First-principles data

tetragonal YPbS2 [P4/mmm, no. 123] / PET-OMAD-S (machine-learned potential) / bulk modulus: 75 GPa
rhombohedral Cu3AgO2 [R-3m, no. 166] / PBEsol / bulk modulus: 89 GPa
tetragonal BaZn2Sn2 [P4/nmm, no. 129] / r²SCAN / bulk modulus: 50 GPa
cubic CoCuAl2 [Fm-3m, no. 225] / PBEsol / bulk modulus: 162 GPa
tetragonal ordered Sc0.5In0.5N [P4/nmm, no. 129] / PBEsol / bulk modulus: 194 GPa
InGaSe2 [P4/mmm] / PBEsol / bulk modulus: 63 GPa
cubic ordered Al0.75Ga0.25As [P-43m, no. 215] / PBEsol / bulk modulus: 71 GPa
zinc-blende AlP, +1% [111] uniaxial strain / PBEsol / bulk modulus: 85 GPa [measured: unstrained AlP (F-43m): bulk modulus = 95 GPa]
tetragonal ordered Ta0.5Nb0.5Ag [P4/mmm, no. 123] / PBEsol / bulk modulus: 172 GPa
WTiC2 [Pmm2] / PET-MAD-S 1.6 (machine-learned potential) / bulk modulus: 274 GPa
cubic RbKTe [F-43m, no. 216] / LDA / bulk modulus: 15 GPa
orthorhombic Si2As2O [Cmc2_1, no. 36] / PBEsol / bulk modulus: 32 GPa
matlockite-type SrFBr / PBEsol / bulk modulus: 46 GPa [measured: bulk modulus = 52 GPa]
hexagonal NbMoN2 [P6_3/mmc, no. 194] / PET-OMat-S (machine-learned potential) / bulk modulus: 332 GPa
4H-Ge [P6_3/mmc, no. 194], relaxed from P63/mmc / PET-OMAD-S (machine-learned potential) / bulk modulus: 62 GPa [measured: Ge (Fd-3m): bulk modulus = 77.2 GPa]
cubic CaSiF6 [Fm-3m, no. 225] / vdW-DF-C09 / bulk modulus: 69 GPa
hexagonal LaZnSn [P6_3/mmc, no. 194] / r²SCAN / bulk modulus: 64 GPa
trigonal Y2AsO2 [P-3m1, no. 164] / r²SCAN / bulk modulus: 112 GPa
GdPtCu3Be [P-6m2] / r²SCAN / bulk modulus: 135 GPa
wurtzite BN / PBEsol / bulk modulus: 386 GPa [measured: bulk modulus = 400 GPa (wurtzite, 300 K)]
orthorhombic EuIrSb [Pnma, no. 62] / r²SCAN / bulk modulus: 106 GPa
monoclinic NaTi3N4 [C2/m, no. 12] / r²SCAN / bulk modulus: 213 GPa
orthorhombic K2CdPb [Cmcm, no. 63] / r2SCAN+rVV10 / bulk modulus: 15 GPa
monoclinic Rb2Tl2Al3F13 [P2/m, no. 10] / r2SCAN+rVV10 / bulk modulus: 32 GPa